First-principles data

| compound | symmetry | method | remark | result | measured |
|---|---|---|---|---|---|
| DyInO3 | Pnma | hybrid DFT (HSE06) | 4f levels left out | calculated minimum direct band gap 4.25 eV; calculated band gap with SOC 4.24 eV | - |
| Tl2US3 | P21/m, No. 11 | r²SCAN+rVV10 | - | calculated minimum direct band gap 0.72 eV; calculated band gap with SOC 0.34 eV | - |
| RbPbIBr2 | P4/mbm, No. 127 | hybrid DFT (HSE06) | - | calculated minimum direct band gap 2.14 eV; calculated band gap with SOC 1.28 eV; calculated direct gap E_g,dir with spin-orbit coupling included 1.28 eV | - |
| RbBiBe2Cl8 | R-3, No. 148 | hybrid DFT (HSE06) | - | calculated minimum direct band gap 4.59 eV; calculated band gap with SOC 3.32 eV; calculated direct gap E_g,dir with spin-orbit coupling included 3.41 eV | - |
| LiMgAsO4 | Cmcm, No. 63 | DFT (r2SCAN) | - | calculated minimum direct band gap 4.28 eV | - |
| Li4YOsO6 | C2, No. 5 | hybrid DFT (HSE06) | - | calculated minimum direct band gap 2.93 eV | - |
| Ba3Ca2Sb4 | C2/m | hybrid DFT (HSE06) | - | calculated minimum direct band gap 0.22 eV; calculated band gap with SOC 0.09 eV; calculated direct gap E_g,dir with spin-orbit coupling included 0.16 eV | - |
| Ni(NO3)2 | Pa-3 | r²SCAN+U+rVV10 | - | calculated minimum direct band gap 3.82 eV | - |
| calcium gallate (CaGa2O4) | Pna21, No. 33 | B3LYP | - | calculated minimum direct band gap 5.04 eV | - |
| KTl2TmCl6 | R-3, No. 148 | hybrid DFT (HSE06) | 4f levels left out | calculated minimum direct band gap 5.09 eV | - |
| Ca2NBr | R-3m | hybrid DFT (HSE06) | - | calculated minimum direct band gap 3.55 eV; calculated band gap with SOC 3.55 eV | - |
| rubidium hexabromotitanate(IV) (Rb2TiBr6) | Fm-3m, No. 225 | hybrid DFT (HSE06) | - | calculated minimum direct band gap 2.63 eV; calculated band gap with SOC 2.52 eV | - |
| Cs3MgInSn3 | P212121, No. 19 | hybrid DFT (HSE06) | - | calculated minimum direct band gap 1.33 eV; calculated band gap with SOC 1.26 eV | - |
| CsFeO2 | P6322, No. 182 | r²SCAN+U | - | calculated minimum direct band gap 3.70 eV | - |
| copper antimony disulfide (CuSbS2) | Cc, No. 9 | DFT (r2SCAN) | - | calculated minimum direct band gap 1.06 eV; calculated band gap with SOC 0.95 eV | CuSbS2 (Pnma): band gap = 1.5 eV; CuSbS2 (orthorhombic chalcostibite, Pnma): smallest direct gap = 1.41 eV (powder, UV-VIS-NIR diffuse reflectance) |
| RbNiH3 | P63/mmc | hybrid DFT (HSE06) | - | calculated minimum direct band gap 2.93 eV | - |
| Ba6NpO8 | Fm-3m | DFT (r2SCAN) | - | calculated minimum direct band gap 1.02 eV | - |
| wurtzite aluminum nitride | - | hybrid DFT (HSE06) | - | calculated minimum direct band gap 5.63 eV | band gap = 6.28 eV (hexagonal, 0 K) |
| BiMoO4 | Pnc2, No. 30 | hybrid DFT (HSE06) | - | calculated minimum direct band gap 1.48 eV | - |
| OsBr5 | P-1, No. 2 | r²SCAN+rVV10 | - | calculated minimum direct band gap 0.61 eV; calculated band gap with SOC 0.50 eV | - |
| C10H28Cl2N2O2S2 | P-1, No. 2 | hybrid DFT (HSE06) | - | calculated minimum direct band gap 6.19 eV; calculated band gap with SOC 6.12 eV | - |
| BaMnO2 | Pna21, No. 33 | hybrid DFT (HSE06) | - | calculated minimum direct band gap 2.85 eV | - |
| CuRhSnS4 | P4122, No. 91 | hybrid DFT (HSE06) | - | calculated minimum direct band gap 2.05 eV; calculated band gap with SOC 2.00 eV | - |
| α-NaFeO2-type KErSe2 | - | r²SCAN+rVV10 | 4f levels left out | calculated minimum direct band gap 3.15 eV | - |
| Fr2TaOCl5 | I4mm, No. 107 | hybrid DFT (HSE06) | - | calculated minimum direct band gap 4.13 eV; calculated band gap with SOC 3.97 eV; calculated direct gap E_g,dir with spin-orbit coupling included 4.05 eV | - |
| IrPS | P213 | hybrid DFT (HSE06) | - | calculated minimum direct band gap 3.21 eV; crystallographic density D_x 9.46 g/cc; decomposition energy (negative if stable) 13 meV atom⁻¹ | IrPS (pyrite type): density = 9.4 g/cm³ (298 K, X-ray density) |
| Sr2MnTe3 | Pnma, No. 62 | hybrid DFT (HSE06) | - | calculated minimum direct band gap 2.16 eV; calculated band gap with SOC 2.05 eV | - |
| Ba2CrO3F | P4/nmm, No. 129 | hybrid DFT (HSE06) | - | calculated minimum direct band gap 3.97 eV | - |
| Ba2La3Cu2CmO10 | Amm2, No. 38 | r²SCAN+U | - | calculated minimum direct band gap 2.14 eV; calculated band gap with SOC 1.70 eV | - |
| C5H4ClGeNOS | P21/c, No. 14 | hybrid DFT (HSE06) | - | calculated minimum direct band gap 3.78 eV; calculated band gap with SOC 3.67 eV | - |
| KNaWBr6 | P-31c, No. 163 | hybrid DFT (HSE06) | - | calculated minimum direct band gap 1.26 eV | - |
| H2SeBr6 | C2/c, No. 15 | hybrid DFT (HSE06) | - | calculated minimum direct band gap 3.08 eV; calculated band gap with SOC 2.91 eV | - |